As measured, unstrained Sn (beta-Sn, body-centred tetragonal, I41/amd) has a highest zone-centre phonon of 125.1 cm⁻¹ (300 K, Raman scattering). Calculations on β-Sn [I4₁/amd, #141] (-0.8% biaxial strain in the (100) plane) with hybrid DFT (HSE06) (remark: without LO-TO splitting) yield a highest zone-center phonon of 129 cm⁻¹.
Calculations on K₃Tl₃VBr₈ [R3̄m, #166] with r²SCAN+U+rVV10 yield an energy above hull of 45 meV/atom, a density of 4.32 g/cm³ and a formation energy with spin-orbit coupling of -1.337 eV/atom.
With r²SCAN+rVV10, we obtain for a fcc Al (111)/rhombohedral Bi₄Se₃ (0001) junction a work of separation of 0.623 J/m², a shortest distance across of 2.96 Å and a contact potential of -0.321 eV.
With DFT (r2SCAN), we obtain for TiNi₄Pt₃ [I4/mmm, #139] a plasma frequency of 3.50 eV, a rms Fermi velocity of 3.04 ×10⁵ m/s, a resistivity times mean free path of 14.9 ×10⁻¹⁶ Ω m², a lowest plasma frequency of 2.56 eV, a highest plasma frequency of 3.89 eV and a resistivity times mean free path along best axis of 12.8 ×10⁻¹⁶ Ω m².
Calculations on TaCu₂Au₃ [P4/mmm, #123] with DFT (r2SCAN) yield a resistivity times mean free path along worst axis of 12.9 ×10⁻¹⁶ Ω m².
Calculations on Cu₉In₂Ge [P4/mmm, #123] with DFT (r2SCAN) yield a formation energy of 0.02 eV per atom.
Calculations on KCuZrTe₂Se [Cmcm, #63] with r²SCAN+rVV10 yield a reflectance (450 nm) of 31 %, a reflectance (550 nm) of 40 %, a reflectance (633 nm) of 39 % and a reflectance (650 nm) of 38 %.
Calculations on Tl₃Al₁₃S₂₁ [Cm, #8] with DFT (r2SCAN) yield an electron effective mass of 1.90 electron masses.
With hybrid DFT (HSE06), we obtain for LiBaSb [P63/mmc] a density-of-states mass of the electrons in HSE06 of 1.06 mₑ, a complexity factor of the electrons in HSE06 of 4.7, an electron mass in HSE06, in the lightest direction of 0.30 mₑ, an electron mass in HSE06, in the heaviest direction of 0.81 mₑ, a least vertical distance from the electrons' band to the next, near its edge, in HSE06 of 0.38 eV and an assured complexity factor of the electrons in HSE06 of 4.7.
Calculations on Pd8AlSb2 [Immm] with DFT (r2SCAN) yield a permittivity at 633 nm (ε1) of -6.8 and a permittivity at 633 nm (ε2) of 19.
Calculations on Tl2HfBr4Cl2 [C2/m] with r²SCAN+rVV10 yield a distance to the next valence band of 0.00 eV.
With isotropic Eliashberg theory in r²SCAN, we obtain for Sc3ZrC3O [Pm-3m] (spin-orbit: if heavy) a superconducting temperature by isotropic Eliashberg theory in r2SCAN, with any correction for spin-orbit coupling of 2.2 K.